Computed values

PBEsol, harmonic, at constant volume gives Au2NdSi2 (I4/mmm) a vibrational heat capacity at 298 K from PBEsol harmonic phonon calculations of 116.0 J/(mol K).
PBEsol, harmonic, at constant volume predicts that CaN2Zr (R-3m) has a vibrational heat capacity at 298 K from PBEsol harmonic phonon calculations of 79.2 J/(mol K).
PBEsol, harmonic, at constant volume predicts that In2ZnZr (P4/mmm) (element: Zr) has a vibrational heat capacity at 298 K from PBEsol harmonic phonon calculations of 96.4 J/(mol K).
PBEsol, harmonic, at constant volume gives Li3Mo2N4 (R-3m) a vibrational heat capacity at 298 K from PBEsol harmonic phonon calculations of 151.2 J/(mol K).
PBEsol, harmonic, at constant volume predicts that ThS (Fm-3m) (element: Th) has a vibrational heat capacity at 298 K from PBEsol harmonic phonon calculations of 45.6 J/(mol K). When it is measured, the heat capacity is 47.72 J/(mol K) (298.15 K, adiabatic calorimetry).
PBEsol, harmonic, at constant volume predicts that zirconium diarsenide (ZrAs2) (P4/nmm) has a vibrational heat capacity at 298 K from PBEsol harmonic phonon calculations of 70.8 J/(mol K).
PBEsol, harmonic, at constant volume predicts that NaLa2FeO6 (R-3) has a vibrational heat capacity at 298 K from PBEsol harmonic phonon calculations of 200 J/(mol K).
PBEsol, harmonic, at constant volume gives anhydrous lithium hydroxide (LiOH) (I41/acd) a vibrational heat capacity at 298 K from PBEsol harmonic phonon calculations of 45.6 J/(mol K). As measured, LiOH (P4/nmm) has a heat capacity of 49.66 J/(mol K) (298 K).
PBEsol, harmonic, at constant volume gives IN9Rb4 (Im-3) a vibrational heat capacity at 298 K from PBEsol harmonic phonon calculations of 270 J/(mol K).
PBEsol, harmonic, at constant volume gives MgS2O7 (C2) a vibrational heat capacity at 298 K from PBEsol harmonic phonon calculations of 159 J/(mol K).
PBEsol, harmonic, at constant volume gives FeLiMn2O6 (R3) a vibrational heat capacity at 298 K from PBEsol harmonic phonon calculations of 183 J/(mol K).
PBEsol, harmonic, at constant volume predicts that ClFHRb (Pmn21) has a vibrational heat capacity at 298 K from PBEsol harmonic phonon calculations of 76.8 J/(mol K).
PBEsol, harmonic, at constant volume gives LiTlPo (Pnma) a vibrational heat capacity at 298 K from PBEsol harmonic phonon calculations of 71.7 J/(mol K).
PBEsol, harmonic, at constant volume predicts that potassium metaantimonate (KSbO3) (R-3) has a vibrational heat capacity at 298 K from PBEsol harmonic phonon calculations of 97.5 J/(mol K).
PBEsol, harmonic, at constant volume gives F3LiRa (Pm-3m) a vibrational heat capacity at 298 K from PBEsol harmonic phonon calculations of 111.5 J/(mol K).
PBEsol, harmonic, at constant volume predicts that CaGe3Mg4 (P4/mmm) (element: Ca) has a vibrational heat capacity at 298 K from PBEsol harmonic phonon calculations of 186.4 J/(mol K).
PBEsol, harmonic, at constant volume predicts that B2KNbO6 (Cc) has a vibrational heat capacity at 298 K from PBEsol harmonic phonon calculations of 163 J/(mol K).
PBEsol, harmonic, at constant volume predicts that NaGa2 (Imma) has a vibrational heat capacity at 298 K from PBEsol harmonic phonon calculations of 72.0 J/(mol K).
PBEsol, harmonic, at constant volume predicts that LiN3Zr2 (C2/m) has a vibrational heat capacity at 298 K from PBEsol harmonic phonon calculations of 115.8 J/(mol K).
PBEsol, harmonic, at constant volume gives RbAuBr3Cl (Pc) a vibrational heat capacity at 298 K from PBEsol harmonic phonon calculations of 144.6 J/(mol K).
PBEsol, harmonic, at constant volume gives PmCuOSe (P4/nmm) a vibrational heat capacity at 298 K from PBEsol harmonic phonon calculations of 90.0 J/(mol K).
PBEsol, harmonic, at constant volume predicts that Hf6Sb2Zn (P-62m) (element: Sb) has a vibrational heat capacity at 298 K from PBEsol harmonic phonon calculations of 216.0 J/(mol K).
PBEsol, harmonic, at constant volume predicts that Nb5B2P (I4/mcm) has a vibrational heat capacity at 298 K from PBEsol harmonic phonon calculations of 163.2 J/(mol K).
PBEsol, harmonic, at constant volume predicts that B2NbScSn (P3m1) has a vibrational heat capacity at 298 K from PBEsol harmonic phonon calculations of 95.0 J/(mol K).
PBEsol, harmonic, at constant volume predicts that CaCl6Li2Mg (C2/c) has a vibrational heat capacity at 298 K from PBEsol harmonic phonon calculations of 229 J/(mol K).
PBEsol, harmonic, at constant volume gives Au2Nb (P6/mmm) (element: Au) a vibrational heat capacity at 298 K from PBEsol harmonic phonon calculations of 72.0 J/(mol K).
PBEsol, harmonic, at constant volume gives double perovskite Ba2O6SbSc (element: Sb) a vibrational heat capacity at 298 K from PBEsol harmonic phonon calculations of 204 J/(mol K).
PBEsol, harmonic, at constant volume gives PtSmSn (Pnma) a vibrational heat capacity at 298 K from PBEsol harmonic phonon calculations of 72.9 J/(mol K).
PBEsol, harmonic, at constant volume predicts that ReAlGe (I4mm) (element: Ge) has a vibrational heat capacity at 298 K from PBEsol harmonic phonon calculations of 67.2 J/(mol K).
PBEsol, harmonic, at constant volume predicts that OsSnZr (P-62m) (element: Sn) has a vibrational heat capacity at 298 K from PBEsol harmonic phonon calculations of 71.4 J/(mol K).
PBEsol, harmonic, at constant volume predicts that AuScSi (P63mc) (element: Au) has a vibrational heat capacity at 298 K from PBEsol harmonic phonon calculations of 68.7 J/(mol K).
PBEsol, harmonic, at constant volume predicts that MoSnTi (Cmcm) (element: Sn) has a vibrational heat capacity at 298 K from PBEsol harmonic phonon calculations of 69.9 J/(mol K).